Simulation summary

At the HSE06+D3 level, SrBi2O4 (space group C2/m) (-1% biaxial strain in the (100) plane) shows a theoretical lowest direct bandgap of 4.035 eV, an E_strained − E_unstrained of 1.383 meV per atom and an avg. in-plane stress (+ = tension) of -0.863 GPa.
According to r2SCAN0, Cd3Hg3Se5Te (space group P3m1) has a theoretical lowest direct bandgap of 0.732 eV.
At the HSE06+D3 level, C6H6In2F2O4 (space group P-1) shows a theoretical lowest direct bandgap of 4.495 eV.
According to SCAN+rVV10, Al8As4P3Sb (space group Pm) has a theoretical lowest direct bandgap of 0.968 eV.
In the lab, SnS2 (P-3m1) shows a smallest direct gap of 2.88 eV (CdI2 type (C6), direct transition, optical absorption). At the HSE06+D3(BJ) level, 2H-SnS2 (space group P-3m1) shows a theoretical lowest direct bandgap of 2.763 eV.
According to HSE06, Cl6PtRa (space group R-3m) (+0.75% equibiaxial strain in (0001)) has a theoretical lowest direct bandgap of 3.059 eV, a 50th-percentile optical transition energy of 8.916 eV, an E_strained − E_unstrained of -0.031 meV per atom and an avg. in-plane stress (+ = tension) of 0.118 GPa.
At the GW (G0W0@HSE06) level, CdCu2GeTe4 (space group I-42m) (-0.8% strain applied along the [001] axis) shows a theoretical lowest direct bandgap of 0.640 eV.
As measured, unstrained ZnGeP2 (chalcopyrite, I-42d) has a smallest direct gap of 2.37 eV (300 K, A transition, pseudodirect material). At the DD-RSH-CAM level, chalcopyrite ZnGeP2 (space group I-42d) (-1.5% biaxial strain in the (001) plane) shows a theoretical lowest direct bandgap of 2.109 eV.
At the RS-DDH level, CuH2K (space group C2/m) (under uniaxial strain of +3% in the [001] direction, other dimensions fixed) shows a theoretical lowest direct bandgap of 3.230 eV.
At the GW (G0W0@HSE06) level, wolframite-type scandium tantalate (space group P2/c) (+1.2% strain applied along the [010] axis) shows a theoretical lowest direct bandgap of 6.468 eV.
According to GW (G0W0@r2SCAN), C3H6MoN2O6 (space group P21/m) (external pressure of 1.5 GPa) has a theoretical lowest direct bandgap of 5.458 eV.
Experiment gives CdTe (P63mc) a band gap of 1.47 eV (film, UV-Vis absorption). At the r2SCAN level, wurtzite cadmium telluride (space group P63mc) shows a theoretical lowest direct bandgap of 1.201 eV.
According to LDA, BaCaS4Sr2 (space group Cmmm) (-2% equibiaxial strain in (001)) has a theoretical lowest direct bandgap of 1.996 eV.
According to HSE06, a (001)-oriented surface of strontium monofluorophosphate (SrPO3F) (space group P21/c) (film thickness 10.3 Å) has a theoretical lowest direct bandgap of 6.608 eV.
According to PBEsol+SOC, Cu2CdTiS4 (space group I-42m) (-1.5% uniaxial strain along [100]) has a theoretical lowest direct bandgap of 0.776 eV.
At the HISS+SOC level, BaAg2SnS2Te2 (space group C2) shows a theoretical lowest direct bandgap of 1.831 eV and a direction-averaged hole mass mh (harmonic mean) of 0.457 mₑ.
At the HSEsol level, Ba3NbSe9SrTa (space group P3m1) shows a theoretical lowest direct bandgap of 0.683 eV.
At the GW (G0W0@r2SCAN) level, InO6SnSrY (space group R3) shows a theoretical lowest direct bandgap of 4.378 eV.
According to LDA, SrCa2O3 (space group P-3m1) (at 4 GPa) has a theoretical lowest direct bandgap of 3.526 eV.
According to HSEsol, C6H3Cl3 (space group C2/c) (at 4 GPa) has a theoretical lowest direct bandgap of 4.131 eV and a direction-averaged hole mass mh (harmonic mean) of 1.336 mₑ.
According to LDA, BiGaO3(010) (space group Pmc21) (film thickness 17.6 Å) has a theoretical lowest direct bandgap of 1.847 eV.
According to HSE06, In2LuN5Sc2 (space group Imm2) has a theoretical lowest direct bandgap of 2.385 eV.
According to LDA, Ruddlesden-Popper Cd2Cl7Rb3 has a theoretical lowest direct bandgap of 2.868 eV.
At the HSE06 level, GaNaTe2 (space group P-4m2) shows a theoretical lowest direct bandgap of 1.219 eV and a 50th-percentile optical transition energy of 5.359 eV.